Simulation summary

| compound | symmetry | case | theory | remark | result | observed |
|---|---|---|---|---|---|---|
| TaYGe | #139 | - | r²SCAN | - | elastic tensor component C11 157 GPa; elastic tensor component C12 125 GPa; elastic tensor component C13 53.6 GPa; elastic tensor component C33 192 GPa; elastic tensor component C44 71.2 GPa; elastic tensor component C66 118 GPa | - |
| ErV2Ga4 | I4/mmm | - | r²SCAN | - | V-site V_zz -4.63 ×10²¹ V/m²; V quadrupolar asymmetry parameter η_Q 0.00; unsigned quadrupole coupling constant (QCC) of V 5.83 MHz; highest NQR transition frequency for V 1.25 MHz; Ga-site V_zz -6.10 ×10²¹ V/m²; Ga quadrupolar asymmetry parameter η_Q 0.01 | - |
| Na2DyMoO8P | #73 | - | r²SCAN | without LO-TO splitting | top zone-centre optical mode 1147 cm⁻¹ | - |
| Cs2KMg2H7 | I4/mmm | - | r²SCAN | - | conduction-band effective mass parallel to the ab plane 0.72 m_e; electron effective mass along [001] 5.7 m_e | - |
| Al5CuRh6(010) slab | #65 | 18.8 Å slab | r²SCAN | - | work function Φ 4.85 eV | - |
| AgPdY2 | #225 | - | r²SCAN | - | bare conduction-electron plasma energy E_p 5.53 eV; lowest plasmon energy 10.97 eV; plasmonic quality factor −ε_1/ε_2 at 633 nm 0.42; total solar absorptance of an opaque surface 38 %; visible light transmittance of a 10 nm film 53 %; mean interband ε″ (800–2500 nm) 14 | - |
| SnAl2HgP4 | #82 | - | HSE | - | net spin moment 0.00 μB per atom | - |
| ordered Si0.5Ge0.5 | #186 | +1% biaxial strain parallel to (10-10) | PET-MAD-S 1.6 (machine-learned potential) | - | E(ε) − E(0) 2.406 meV atom⁻¹; mean in-plane stress (negative in compression) 1.708 GPa | - |
| ZnPt2Mg8 | #71 | - | r²SCAN | - | imaginary part of the dielectric constant due to interband transitions at 0.5 eV 119; imaginary part of the dielectric constant due to interband transitions at 0.75 eV 74; imaginary part of the dielectric constant due to interband transitions at 1 eV 38; imaginary part of the dielectric constant due to interband transitions at 1.25 eV 26; imaginary part of the dielectric constant due to interband transitions at 1.5 eV 19; imaginary part of the dielectric constant due to interband transitions at 2 eV 17 | - |
| Zr3N2 | R-3m | at 4.5 GPa | r²SCAN | doubtful: the average over energy may be far from the value at the Fermi level itself, and can even change the other way | density of states within about 0.2 eV of the Fermi energy 0.425 states/eV per atom | - |
| Tl2CO3 | C2/m | - | GW (G0W0 from r²SCAN) | - | theoretical minimum direct band gap 4.85 eV; quasiparticle weight at the valence band maximum 0.77; Z(CBM) 0.82; theoretical band gap with SOC 4.32 eV; theoretical lowest direct bandgap including spin-orbit interaction 4.68 eV | - |
| AgNiCaSi2 | #119 | - | MS2 | doubtful: it includes the strain energy of another functional's geometry | formation energy -0.25 eV/atom | - |
| TaTi2MgO6 | #146 | (0001) biaxial strain, ε_∥ = +1.6%, ε_⊥ = 0 | r²SCAN | - | average nearest-neighbor distance 2.031 Å; shortest center-to-vertex distance in the O coordination polyhedron 1.993 Å; maximum first-shell O–neighbour separation r_max 2.176 Å | - |
| V2AlO4(110) slab | #141 | Al termination above V2O4 | r²SCAN | - | work function Φ 4.63 eV | - |
| AuFeY2 | #123 | - | DFT-LDA | doubtful: it includes the strain energy of another functional's geometry | formation energy -0.39 eV/atom | - |
| Ga3PdCa | #107 | - | r²SCAN | - | real relative permittivity (n² − k²) at 633 nm -18; imaginary part of the dielectric constant at a wavelength of 633 nm 18 | - |
| CuGeAsTe | #29 | temperature: 300 | Boltzmann equation in PET-MAD, on a structure that the potential relaxed and DFT didn't | without scattering by electrons | κ_L along b at 300 K (BTE, MLIP) 5.86 W/m·K; c-axis phonon thermal conductivity κ_ph at T = 300 K (Boltzmann transport equation, MLFF) 6.88 W/m·K | - |
| La3MgBi5 | P63/mcm | (0001) surface, ending in half a plane of MgBi2 over La3Bi3 | r²SCAN+rVV10 | - | Δz of surface Mg (positive away from the slab center) -0.28 Å; Δz of surface Bi (positive away from the slab center) -0.16 Å | - |
| GeF2 | Pnma | - | r²SCAN+rVV10 | - | hole eff. mass (b direction) 3.3 m_e; hole effective mass along the a axis 4.9 m_e; c-axis hole mass m_h,c 9.9 m_e | - |
| Tl4SiS4 | #9 | - | r²SCAN | - | refractive index for light polarized at θ = 28° from z and φ = 180° from x 2.620; refractive index for light polarized at θ = 62° from z and φ = 0° from x 2.701; refractive index n_b (E ∥ b) 2.748 | - |
| PtCaN | #131 | - | optB88-vdW | - | lowest Γ-point phonon frequency excluding acoustic modes (imaginary reported as negative) 59.90 cm⁻¹ | - |
| SrCaZnN2 | I4mm | - | r²SCAN | - | one-dimensional rms displacement of Sr atoms at 298 K 0.079 Å; one-dimensional rms displacement of Ca atoms at 298 K 0.093 Å; one-dimensional rms displacement of Zn atoms at 298 K 0.088 Å; one-dimensional rms displacement of N atoms at 298 K 0.096 Å | - |
| ZrMn2F8 | #82 | - | HSE | - | magnitude of the largest Mn magnetic moment within atomic spheres 4.23 Bohr magnetons | - |
| AlScTeO6 | #163 | Sb-on-Te substitution | r²SCAN with HSE06 band edges | further charges may be stable | zero-phonon line (ZPL) for electron capture at q = 0 3.96 eV; Franck–Condon shift for electron capture at charge 0 1.26 eV; ⟨ħω⟩ (e⁻ capture, initial q = 0) 60 meV; lower bound to the Huang-Rhys S factor for electron capture at a centre in charge state 0 21.2; classical electron capture barrier for charge state 0 1.44 eV; PL peak position for radiative electron capture by the 0 charge state 2.69 eV | - |
| As2SeS2 | #166 | - | r²SCAN+rVV10 | - | CBM effective mass 0.24 m_e | - |
| CuRu5V3Ge | #166 | - | r²SCAN | - | B_0 266 GPa | - |
| wurtzite ZnO | P63mc | +4.5% shear strain between [1-100] and [11-20] | GGA-PBEsol | - | lowest Γ-point phonon frequency excluding acoustic modes (imaginary reported as negative) 86.09 cm⁻¹ | - |
| cubic LaAlO3(100) on CaGeN2(001) | - | - | r²SCAN+rVV10 | - | interfacial work of separation 2.57 J/m²; shortest nearest-neighbor distance across the interface 1.88 Å; interfacial dipole shift 0.353 eV | - |
| Bi2In2Sc5 | #64 | - | r²SCAN | the magnetic order is undecided | net spin moment 0.09 μB per atom | - |
| CuAlxSc1−xO2 (x = 0.1) | #194 | random mixed crystal | HSE | - | theoretical band gap with SOC 3.63 eV; theoretical minimum direct band gap 3.85 eV; theoretical band-gap bowing 0.73 eV | - |
| TiO2(B) | #12 | - | HSE | - | theoretical minimum direct band gap 4.549 eV | TiO2 (anatase, I41/amd): smallest direct gap 3.98 eV (experiment quoted from earlier work) |
| Ni3Co4Ag | #156 | (0001) biaxial strain, ε_∥ = -2.25%, ε_⊥ = 0 | HSEsol | - | theoretical E_gap 0.00 eV | - |